DFT results

Crystal, Space group, System, Functional, Remark, Result, experiment
Sc4SbSe2S, P2/m, -, r2SCAN, -, field gradient Vzz (Sb) 1.45 ×10²¹ V/m²; field gradient's asymmetry (Sb) 0.58; quadrupole coupling size (Sb) 19.1 MHz; highest NQR line (Sb) 5.41 MHz; field gradient Vzz (S) -1.23 ×10²¹ V/m²; field gradient's asymmetry (S) 0.16, -
monoclinic Ca₂PtGaO₆, P2₁/c, -, r2SCAN, -, nearest neighbours (Ga–O) 1.96 Å; nearest neighbours (Pt–O) 1.98 Å; nearest neighbours (Ca–O) 2.30 Å, -
KSr(CO3)F, P-6m2, -, r2SCAN, -, volume 16.0 Å³/atom, "volume 16.07 Å³/atom (293 K, diffraction)"
AlAs3O9, Cc, -, r2SCAN, -, "electrons per atom (filled shells, O 2p) 5.0; band centre from the valence band top (filled shells, O 2p) -2.58 eV", -
ordered Hf₀.₅Zr₀.₅O₂, Pc, "Sc substitutional on Hf paired with an Y substitutional on Zr, modeled as an ordered alloy", HSE06, the host may rearrange around Sc_Hf–Y_Zr(+1), transition level above valence band (+1/0) 0.71 eV; transition level below conduction band (+1/0) 4.87 eV, -
triclinic Ca₂V₂O₇ (calcium pyrovanadate), P1̄, "(110) surface, terminated by 2 O over Ca, from the bulk band edges", HSE06, -, surface ionization energy 8.23 eV, -
C10H8N6Se2Zn, Cmce, "O on N's site, site 8f at 0 0.1 0.86", r²SCAN+rVV10 with HSE06 band edges, -, unpaired electrons (charge +1) 0.00; unpaired electrons (charge 0) 1, -
triclinic Tl₃S₅, P1̄, -, r²SCAN+rVV10, -, energy above hull 44 meV/atom; cohesive energy 3.02 eV/atom; density 6.09 g/cm³; formation energy with spin-orbit coupling -0.155 eV/atom, -
tetragonal Tl₃CuF₆, I4/mmm, -, r²SCAN+U, -, largest spin moment within a sphere 0.74 μB, -
tetragonal RuRh₂Al₃, P4/mmm, -, MS-PBEl, -, density of states within about 0.2 eV of the Fermi level 0.256 states/eV per atom, -
glassy In₀.₄₅Sn₀.₄W₀.₁₅O₁.₉₂₅, -, -, r²SCAN with HSE06's shift, a learned potential made the glass, calculated Tauc gap 3.054 eV; refractive index at 633 nm 2.071, -
tetragonal La₄Y₄Sc, I4/mmm, -, r2SCAN, -, density 5.11 g/cm³, -